Simulation summary

- NdN (neodymium(III) nitride) in Fm-3m: PBEsol+SOC density of states within about 0.2 eV of the Fermi level 3.007 states/eV per atom, largest spin moment on one atom 2.755 μB, largest orbital moment on one atom, in size 2.643 μB; vs measured: ordered moment 2.69 μB (for Nd, by neutron diffraction, on a powder)
- α-PbO2-type germanium(IV) oxide, Si_Ge defect, defect formation energy minimized over growth conditions: r²SCAN with HSE06 band edges formation energy with Fermi level in mid gap 0.77 eV
- Ni4MgCe in F-43m: r2SCAN highest mode slope 5.3 cm-1/GPa, highest mode Gruneisen parameter 2.36, least Gruneisen parameter of modes from 50 cm-1 0.2, bulk modulus 137 GPa
- In5Mg in P-6m2: r2SCAN states at the Fermi level 0.44 per eV per atom
- Cd7H2P4O22Se2 in P21/c: r2SCAN field gradient Vzz (H) 2.71 ×10²¹ V/m², field gradient's asymmetry (H) 0.11, quadrupole coupling size (H) 0.187 MHz, highest NQR line (H) 0.146 MHz, field gradient Vzz (Se) -35.3 ×10²¹ V/m², field gradient's asymmetry (Se) 0.13
- Sc2Te in I4/mmm, (001) biaxial strain, ε = -1.5%: PET-OMat-S (machine-learned potential) energy relative to the unstrained cell 3.619 meV/atom, mean in-plane stress, positive in tension -1.779 GPa
- CrCm6Ge2S14 in P1: r2SCAN sizes of spin moments (with spin-orbit coupling, Cr) 3.30 μB, sizes of spin moments (with spin-orbit coupling, Cm) 6.52 μB
- SnNF in P-3m1: vdW-DF-cx volume 16.5 Å³ per atom
- Ag2Sr2AsPO8 in Amm2: PBEsol formation energy -1.93 eV per atom
- Ga3RuFe2 in P4/mmm: r2SCAN (remark: doubtful: it relaxed to a cell whose proportions differ from the given one's by over 8%) formation energy -0.09 eV per atom
- BeZn4S4Se in R3m: PET-OMAD-S+D3(BJ) (machine-learned potential) formation energy -0.83 eV per atom
- Ag2Ba2TeSF2 in P4mm: r2SCAN energy above hull 12 meV/atom, cohesive energy 4.32 eV/atom, density 6.17 g/cm³, formation energy with spin-orbit coupling -2.220 eV/atom
- ZnCu2SiTeS3 in Cm, F_Te defect, defect formation energy minimized over growth conditions: r²SCAN with HSE06 band edges (remark: further charges may be stable) formation energy with Fermi level in mid gap 1.51 eV
- AlGaRu in Fdd2, gap: own, wavelength: 365, period: 100, width: 30, height: 150: Meep, on r²SCAN wire-grid extinction ratio at 365 nm 36.6 dB, wire-grid transmittance at 365 nm 63 %
- SnPd5Ti in P4/mmm: r2SCAN (remark: metallic, and in good metals electrons carry most of the heat) bulk over shear modulus 2.43, longitudinal sound speed 4.96 km/s, transverse sound speed 2.56 km/s, mean sound speed 2.86 km/s, Debye temperature 334 K, minimum lattice thermal conductivity 0.86 W/(m K)
- GaAg3La4 in P4/mmm: r2SCAN unscreened plasma energy of free electrons 3.50 eV, least unscreened plasma energy over polarisations 2.57 eV, lowest plasmon 10.92 eV, plasmonic quality −ε1/ε2 at 633 nm 0.32, sunlight absorbed by an opaque piece 40 %, daylight through a 10 nm film 31 %